{"compound": "cubic SrTiO3", "space_group": "Pm-3m", "system": "+1.6% uniaxial strain along [110], other dimensions held", "method": "r2SCAN+rVV10", "calculated band gap [eV]": 2.20, "observed": "unstrained SrTiO3 (cubic perovskite, Pm-3m): band gap = 3.2 eV"}
{"compound": "KIBr2Cl2", "space_group": "Ima2, orthorhombic", "method": "r2SCAN+rVV10", "density [g/cm³]": 3.31, "energy above competing phases [meV/atom]": 7, "cohesive energy [eV/atom]": 2.21}
{"compound": "La(CN2)Cl", "space_group": "P21/m", "method": "r²SCAN", "density [g/cm³]": 4.43, "energy above competing phases [meV/atom]": -48, "cohesive energy [eV/atom]": 5.95}
{"compound": "B1 KF", "system": "(001)-plane biaxial strain: -1.5%", "method": "PW91", "volume [Å³ per atom]": 19.2, "observed": "unstrained KF (Fm-3m): volume = 19.11 Å³/atom (diffraction)"}
{"compound": "BaSrTi2O6", "space_group": "I4mm", "system": "+3% shear strain between [001] and [100]", "method": "LDA", "hole mass (harmonic mean over directions) [m_e]": 1.133}
{"compound": "Sr2ZnO2Br2", "space_group": "I4/mmm, tetragonal", "method": "HSE06", "bulk modulus in HSE06 [GPa]": 26, "shear modulus in HSE06 [GPa]": 19, "Young's modulus in HSE06 [GPa]": 46}
{"compound": "ordered Ta0.75Nb0.25C", "space_group": "Pm-3m, cubic", "method": "r²SCAN", "bulk modulus [GPa]": 334}
{"compound": "BaMgBiAs", "space_group": "Imm2, orthorhombic", "method": "r2SCAN+rVV10", "magnetic moment [μB per atom]": 0.00}
{"compound": "Zn2In2S5", "space_group": "R3m, rhombohedral", "method": "r2SCAN+rVV10", "density [g/cm³]": 4.41, "energy above competing phases [meV/atom]": 80, "cohesive energy [eV/atom]": 3.46}
{"compound": "NbVIr6", "space_group": "Fm-3m", "method": "PET-OMAD-S (machine-learned potential)", "bulk modulus [GPa]": 318}
{"compound": "NiTeSe", "space_group": "P3m1, trigonal", "method": "r²SCAN", "density [g/cm³]": 7.07, "energy above competing phases [meV/atom]": 8, "cohesive energy [eV/atom]": 3.42, "states at Fermi level [per eV per atom]": 0.41, "observed": "NiTeSe (kitkaite, P-3m1): density = 7.19 g/cm³ (from lattice constants, X-ray)"}
{"compound": "CaYb2Ga2H2", "space_group": "I4/mmm", "method": "r²SCAN", "formation energy [eV per atom]": -0.62}
{"compound": "L12 Ag3In", "system": "(001)-plane biaxial strain: -1%", "method": "PBEsol", "remark": "doubtful: the k-mesh, or the interpolation on it, may be too coarse", "density [g/cm³]": 10.24, "longest distance from In to its first shell of neighbours [Å]": 2.946, "strain normal to the (001) plane [%]": 2.213}
{"compound": "cubic CdF2", "method": "optB88-vdW", "Poisson's ratio (Hill average)": 0.380, "longitudinal speed of sound in a polycrystal [km/s]": 4.636, "transverse speed of sound in a polycrystal [km/s]": 2.042, "elastic Debye temperature [K]": 287.7, "observed": "Poisson's ratio = 0.36 (fluorite, 295 K, Hill average of single-crystal constants, ultrasonic pulse), longitudinal speed of sound = 4.838 km/s (fluorite, 295 K, Hill average of single-crystal constants, ultrasonic pulse), transverse speed of sound = 2.274 km/s (fluorite, 295 K, Hill average of single-crystal constants, ultrasonic pulse), Debye temperature = 317 K (CaF2 type, 298 K, diffraction, X-ray Debye-Waller factors)"}
{"compound": "MnRhGe", "space_group": "Pnma", "method": "PBE", "magnetic moment [μB per atom]": 1.21}
{"compound": "NbSe2", "space_group": "C2/m, monoclinic", "method": "r²SCAN", "density [g/cm³]": 6.03, "energy above competing phases [meV/atom]": 45, "cohesive energy [eV/atom]": 4.79, "states at Fermi level [per eV per atom]": 0.48, "observed": "NbSe2 (P63/mmc): density = 6.28 g/cm³"}
{"compound": "ordered Mg2Ge0.5Si0.5O4", "space_group": "P3m1, trigonal", "system": "neutral V_Mg defect (site 2 of 2), 28-atom host supercell, chemical potentials taken from the elemental phases", "method": "r2SCAN+D3(BJ)", "remark": "doubtful: it includes the strain energy of another functional's geometry", "formation energy [eV]": 11.35}
{"compound": "hexagonal TaB2", "system": "(11-20)-plane biaxial strain: -1%", "method": "PBEsol", "lowest optical phonon at the zone centre (negative if imaginary) [cm⁻¹]": 415.0, "electron-phonon coupling constant λ": 0.809, "electrons' mean free path at 300 K [nm]": 7.284}
{"compound": "MgSc2S4 thiospinel", "method": "PBEsol, at 300 K with vibrations", "volume at 300 K with vibrations by PBEsol [Å³ per atom]": 21.35, "observed": "volume = 21.43 Å³/atom (diffraction)"}
{"compound": "Rb3LuGe3O9", "space_group": "Cmcm, orthorhombic", "method": "r²SCAN", "magnetic moment [μB per atom]": 0.00}
{"compound": "IrPS(211)", "space_group": "P213, cubic", "method": "r²SCAN", "remark": "may be polar", "surface energy [J/m²]": 2.10}
{"compound": "tetragonal ZrO2", "system": "(001)-plane biaxial strain: +3%", "method": "PBEsol", "strain normal to the (001) plane [%]": -1.059}
{"compound": "Mn3W2Cl12", "space_group": "P31m, trigonal", "method": "r2SCAN+U+rVV10", "formation energy [eV per atom]": -1.32}
{"compound": "AgTaO3", "space_group": "Pmmm, orthorhombic", "method": "r²SCAN", "volume [Å³ per atom]": 16.0, "observed": "AgTaO3 (R3c): volume = 12.10 Å³/atom (diffraction)"}